How well do first-principles methods describe GGG (Gd3Ga5O12)?

Curie-Weiss temperature
- calculated, r²SCAN: -3.3 K
- lab: -2.3 K

Heat capacity at 300 K
- calculated, r²SCAN: 390 J/(K mol Gd3Ga5O12)
- lab: 384 J/(mol K) (heat capacity, garnet, single crystal)
- lab: 374 J/(mol K) (heat capacity, garnet, undoped, approximate)

C44
- calculated, HSE06: 90.8 GPa
- calculated, r²SCAN: 88.9 GPa
- calculated, rVV10: 78.4 GPa
- calculated, BEEF-vdW: 79.9 GPa
- calculated, PBE+D3: 81.3 GPa
- calculated, HSEsol: 93.1 GPa
- calculated, r2SCAN+D4: 89.7 GPa
- calculated, r2SCANh: 92 GPa
- calculated, PBE0: 90.9 GPa
- calculated, PBEsol: 83.1 GPa
- calculated, PBE: 80 GPa
- calculated, optB88-vdW: 81.7 GPa
- calculated, LDA: 87.3 GPa
- calculated, revPBE: 78 GPa
- lab: 90.4 GPa (garnet)
- lab: 90.2 GPa (ultrasonic velocities)